DFT results

At the r2SCAN meta-GGA level, Al₂Si₂S₃O₃ in P1, no. 1 shows a softest optical mode frequency at q = 0 (negative if unstable) of 179.8 cm^-1, an ε_∞ (isotropic average) of 4.881 and a direction-averaged n(0) of 2.209.

According to HSE06 hybrid DFT, Nb₆CuP₂ in P-62m, no. 189 has a V/N of 15.8 A^3/atom.

According to r2SCAN meta-GGA, Ag₂MgP₂S₆ in C2/c, no. 15 has a K/G of 2.05, a speed of sound (longitudinal) of 3.84 km/s, a shear sound velocity of 2.09 km/s, a mean acoustic wave velocity of 2.33 km/s, a Debye temperature T_D of 250 K and a glass limit of κ_lat of 0.58 W m-1 K-1.

At the r2SCAN meta-GGA level, a (100)-oriented marcasite-type NiSe₂ surface in Pnnm, no. 58 (terminated by half a layer of Ni over Se, from the bulk band edges) shows an E_vac − E_VBM of 5.09 eV.

According to r²SCAN+U, CoSb₂O₆ in P-31m, no. 162 has a total magnetic moment per atom of 0.00 μB per atom.

At the r²SCAN+rVV10 level, Cd(NH3)2B6O10N2H6 in Fdd2 shows a monolayer thickness excluding van der Waals radii of 7.61 Å, a d_interlayer (bulk) of 5.86 Å and a nearest atom-pair distance across the interlayer gap of 1.83 Å.

At the r2SCAN meta-GGA level, La₆NbO₁₂ in R-3, no. 148 shows an occupation n_2p per O atom of 4.7 and an occupied O 2p band center relative to the Fermi level of -1.41 eV.

According to r²SCAN+rVV10, Rb₂U₃Se₈ in C2/m, no. 12 has a V/N of 35.7 A^3/atom.

At the r2SCAN meta-GGA level, DyPdIn in P-62m, no. 189 shows a CIE L* of 75, a CIE 1976 b* coordinate of -1 and a CIELAB chroma of 3.

According to r²SCAN+U+rVV10, KCaMnCl₅ in C2/c, no. 15 has a Mn local moment of 4.34 μB.

At the MACE-MPA-0 (machine-learned potential) level, In2O3 in Pbcn shows a V/N of 12.8 A^3/atom. Measurements on In2O3 (R-3c) find a volume of 12.61 Å³/atom (diffraction).

According to DFT (PBEsol), Pt5Ga in P-1 has a N(E) within ~0.4 eV of E_F of 0.866 states/eV per atom and a maximum zone-centre vibrational frequency of the computational cell of 193.2 cm^-1.